tetragonal FeNi5Zn2 intermetallic (I4/mmm) by r2SCAN -> enthalpy of formation -0.2 eV per atom
tetragonal scandium indium aluminum nitride Sc2InAlN4 (P4mm) by HSE06 -> lowest Γ-point phonon frequency excluding acoustic modes (imaginary reported as negative) -148.2 1/cm
rhombohedral Sr6CaZr(BO3)6 (R-3) by r2SCAN -> density of states effective mass for electrons 6.2 m0, 300 K effective density of conduction-band states N_C 3.8e+20 cm^-3, CB1–CB2 separation 0.01 eV, effective mass of a hole (m*_h) 8.6 m0, valence-band density-of-states effective mass 17 m0, valence band effective density of states N_v at 300 K 1.7e+21 cm^-3
hexagonal Zr3NiPt2Zn3 intermetallic (P-62m) by r2SCAN -> per-atom electron population of the occupied Zn(3d) states 9.9, centre of gravity of the occupied Zn 3d states with respect to the Fermi energy -7.22 eV
MnRuIrGe (F-43m) by HSE06 -> calculated band gap 0.0 eV
monoclinic lithium ruthenium oxide Li5RuO5 (C2/m) by r2SCAN -> enthalpy of formation -1.9 eV per atom
double perovskite NaLa2RuO6 by r2SCAN -> enthalpy of formation -2.6 eV per atom
LuWO4 (P2/c) by r2SCAN -> lowest Γ-point phonon frequency excluding acoustic modes (imaginary reported as negative) 82.09 1/cm
trigonal Ba2La2MgTi3O12 (P-3) by r2SCAN -> energy separation ΔE to the next valence band 0.00 eV
orthorhombic Ba4Y2Cu5FeO14 (Cmmm) by r2SCAN -> B_0 123 GPa
orthorhombic RbNaMgP2O7 (Pna21) by r2SCAN -> Na quadrupolar coupling constant C_Q (absolute value) 1.87 MHz, highest Na NQR frequency 0.980 MHz, electric field gradient V_zz at Mg 1.02 ×10²¹ V/m², EFG asymmetry parameter η at the Mg site 0.15, Mg quadrupolar coupling constant C_Q (absolute value) 4.92 MHz, highest Mg NQR frequency 1.47 MHz
tetragonal yttrium gold germanide YAu3Ge (P4mm) by r2SCAN -> mean atomic volume 20 Å^3/atom
tetragonal uranium nitride chloride (UNCl) (P4/nmm), +2% [001] uniaxial strain by PBEsol -> mean atomic volume 17 Å^3/atom; vs experiment: unstrained UNCl (P4/nmm): volume = 17.97 Å³/atom (diffraction)
tellurantimony (antimony tritelluride) by HSE06 -> calculated smallest direct band-gap energy E_g,dir 0.43 eV, calculated E_gap with SO coupling 0.00 eV; vs experiment: band gap = 0.3 eV (tetradymite, 298 K)
tetragonal lanthanum ruthenium phosphide LaRu4P3 (P4/mmm), Mössbauer signal from 99Ru nuclei by r2SCAN -> δ(Ru) relative to metallic Ru -0.46 mm/s, Ru quadrupole coupling constant 0.23 mm/s, electric field gradient V_zz at Ru 3.01 ×10²¹ V/m², EFG asymmetry parameter η at the Ru site 0.25
monoclinic vanadium tungsten selenide V3WSe8 (Cm), T/K = 300 by r2SCAN+rVV10 -> median mean free path Λ of thermal energy carriers 86 nm, median group velocity of heat-carrying phonons 2.4 km/s, median lifetime of the phonons responsible for heat conduction 33 ps